DFT results

Lu2NiGe3 (P6/mmm, hexagonal), compare: mixture
functional: DFT-LDA
volume in the local-density approximation: 17.54 Å^3/atom
E_form calculated within the LDA: -0.717 eV per atom

LiLuGe2O6 (P-31c, trigonal), compare: mixture
functional: DFT-LDA
volume in the local-density approximation: 9.83 Å^3/atom
E_form calculated within the LDA: -2.568 eV per atom

BaAl2TeI6 (P1, triclinic), compare: mixture
functional: DFT-LDA
volume in the local-density approximation: 38.77 Å^3/atom
E_form calculated within the LDA: -0.929 eV per atom

BaHF (P4/nmm), compare: mixture
functional: DFT-LDA
volume in the local-density approximation: 16.13 Å^3/atom
E_form calculated within the LDA: -2.335 eV per atom

ErInTe2 (R-3m, rhombohedral), compare: elements
functional: DFT-LDA
remark: 4f levels left out
volume in the local-density approximation: 30.34 Å^3/atom
E_form calculated within the LDA: -0.923 eV per atom

YPtIn (P-62m), compare: mixture
functional: DFT-LDA
volume in the local-density approximation: 20.52 Å^3/atom
E_form calculated within the LDA: -1.063 eV per atom

LiAlS4 (P21/c), compare: mixture
functional: DFT-LDA
volume in the local-density approximation: 15.95 Å^3/atom
E_form calculated within the LDA: -0.868 eV per atom

Heusler LuCu2In, compare: mixture
functional: DFT-LDA
volume in the local-density approximation: 16.09 Å^3/atom
E_form calculated within the LDA: -0.342 eV per atom
experiment: volume 17.24 Å³/atom (diffraction)